Calculated properties

Formula & Symmetry & Case & experimental value & Functional & Remark & Result \\
\hline
KAsOF₄ & #14 & - & - & r²SCAN shifted to the HSE06 gap & - & E_onset (direct absorption, α = 1/μm) 6.77 eV; calculated absorption onset energy minus bandgap 0.38 eV; α_dir(589 nm) 0.00 per μm; ideal solar cell efficiency η (thickness L = 0.5 μm, direct absorption) 0.0 % \\
YMo2SbO9 & C2/c & Sb on Y's site, site 4e at 0 0.67 0.25, in the growth that favours it most & - & r²SCAN with HSE06 band edges & further charges may be stable & midgap formation energy 0.74 eV \\
GeTeSe & #156 & - & - & r2SCAN & - & density of states N(E) averaged over approximately E_F ± 0.4 eV 0.556 states/eV per atom; ω_max(Γ) of the simulation cell 197.3 cm^-1 \\
BaNi₂Al₃ & #63 & - & - & r2SCAN & - & color coordinate L* 75; CIELAB a* (+ red, − green) 0.00; CIELAB b* 1; C* 1 \\
BaAg₂GaSn & #129 & - & - & r2SCAN & - & Ag–Ga nearest-neighbor distance 2.66 Å; Ag–Sn nearest-neighbor distance 2.91 Å; Ba–Ag nearest-neighbor distance 3.57 Å \\
2H-LiNbS₂ & #194 & - & - & r²SCAN+SOC & The undoped crystal's own electrons and holes change the coefficient by 10 μV/K or more up to 10¹⁸ per cm³ at 900 K, and the second set's often at heavier doping and lower temperature too. Those values hang on the gap, and on giving electrons and holes the same relaxation time. r2SCAN usually makes a gap too narrow. HSE06 gives these bands a gap of 1.14 eV & σ/τ (undoped, 600 K) 0.0027 ×10¹⁸ per Ω m s; σ/τ (undoped, 900 K) 0.069 ×10¹⁸ per Ω m s \\
NdCrOS₂ & #12 & - & - & r2SCAN & - & electron effective mass at 5° from c* 0.73 m_0; electron effective mass along b 2.8 m_0; electron effective mass at 5° from the a axis 6.0 m_0 \\
ZnPdBr₆ & #12 & - & - & r²SCAN+rVV10 & - & EFG V_zz (Zn) 1.12 ×10²¹ V/m²; asymmetry parameter of the electric field gradient at Zn 0.29; magnitude of C_Q(Zn) 3.30 MHz; maximum zinc nuclear quadrupole resonance (NQR) frequency 0.975 MHz \\
Ca₂Ag₂InV₃O₁₂ & #9 & - & - & r2SCAN & - & B_0 82 GPa \\
Mg₃N₂ (trimagnesium dinitride) & #206 & Mg-site Li (LiMg) & - & r²SCAN with HSE06 band edges & further charges may be stable & (0/1-) thermodynamic transition level above the valence band edge 0.88 eV; (0/1-) thermodynamic transition level below the conduction band edge 1.88 eV \\
C₂₀H₂₄Cl₄N₆Zn₂ & #2 & - & - & r²SCAN+rVV10 & - & calculated E_g 2.93 eV \\
La₂MgNi₄Sn₃ & #115 & - & - & r2SCAN & - & optical absorption per unit volume of a small spherical particle in water between 400 and 700 nm 22 μm²/μm³; optical absorption per unit volume of a small spherical particle in water between 700 and 1350 nm 7.3 μm²/μm³ \\
Eu₂Re₆S₁₁ & #167 & - & - & r2SCAN & - & depth of the opposite-spin VBM below the overall VBM 0.83 eV; conduction band edge splitting ΔE_c between spin channels 0.06 eV \\
amorphous 47.2Ta₂O₅-15.4Bi₂O₃-26TiO₂-11.4HfO₂ (mol%) & - & - & - & r²SCAN+rVV10 & a learned potential made the glass & constant-volume specific heat (harmonic approximation, 100 K) 0.134 kJ/(kg K); constant-volume specific heat (harmonic approximation, 150 K) 0.193 kJ/(kg K); constant-volume specific heat (harmonic approximation, 200 K) 0.239 kJ/(kg K); constant-volume specific heat (harmonic approximation, 250 K) 0.274 kJ/(kg K); constant-volume specific heat (harmonic approximation, 300 K) 0.300 kJ/(kg K); constant-volume specific heat (harmonic approximation, 400 K) 0.334 kJ/(kg K) \\
Li₄NiPdO₆ & #5 & - & - & r²SCAN+U & - & EFG V_zz (Ni) 0.48 ×10²¹ V/m²; asymmetry parameter of the electric field gradient at Ni 0.96; magnitude of C_Q(Ni) 1.89 MHz; maximum nickel nuclear quadrupole resonance (NQR) frequency 1.08 MHz \\
buetschliite (K₂Ca(CO₃)₂) & - & - & bulk modulus = 48.8 GPa (single crystal, 298 K, single-crystal synchrotron XRD in helium to 6 GPa) & PBE, Reuss's bound, as under hydrostatic pressure & - & B_0 36 GPa \\
Zr₆MnAs₂ & #189 & - & - & r2SCAN & - & G 61.8 GPa; Young's modulus 157 GPa; negative ratio of transverse to axial strain 0.27; mass per unit volume 6.98 g/cc; bulk modulus of elasticity 113 GPa; universal anisotropy factor A_U 0.42 \\
Ba₂MgBi₂ & #72 & p-type conduction & - & HSE06+SOC & - & Seebeck coefficient S at T = 600 K and doping concentration 1e+18 cm⁻³ 451 μV/K; Seebeck coefficient S at T = 600 K and doping concentration 1e+19 cm⁻³ 348 μV/K; Seebeck coefficient S at T = 600 K and doping concentration 1e+20 cm⁻³ 175 μV/K; Seebeck coefficient S at T = 600 K and doping concentration 1e+21 cm⁻³ 57 μV/K \\
I-42d CuAlTe2(110) on F-43m AlSb(110) & - & - & - & r²SCAN+rVV10 with HSE06 band edges & this method missed its lab check & conduction-band offset (CuAlTe₂ minus AlSb) 0.28 eV \\
W₃MoSe₂S₆ & #187 & - & - & r²SCAN+rVV10 and r²SCAN & signs depend on the cell's orientation & piezoelectric stress coefficient e22 -0.04 C/m2 \\
Ca₂Ru₂Rh₃B₄ & #69 & - & - & r2SCAN & - & maximum ρλ over the transport axes 23.8 ×10⁻¹⁶ Ω m² \\
Rb₄Mg₃H₁₀ & #64 & at 300 kelvin & - & r2SCAN & - & cubic anharmonicity of the forces at classical thermal amplitudes as a percentage of the harmonic term 21; 100 × τ_4ph⁻¹/τ_total⁻¹ for heat-carrying modes 15; wave-like tunneling share of κ_L in percent 14 \\
BeZn4SeTe4 & Imm2 & -0.75% biaxial strain in the (001) plane & - & r2SCAN & - & average volume per atom 25.9 Å3/atom \\
Mg₅TeSe₃S & #160 & - & - & r²SCAN+rVV10 & - & G 46 GPa; Young's modulus 112 GPa \\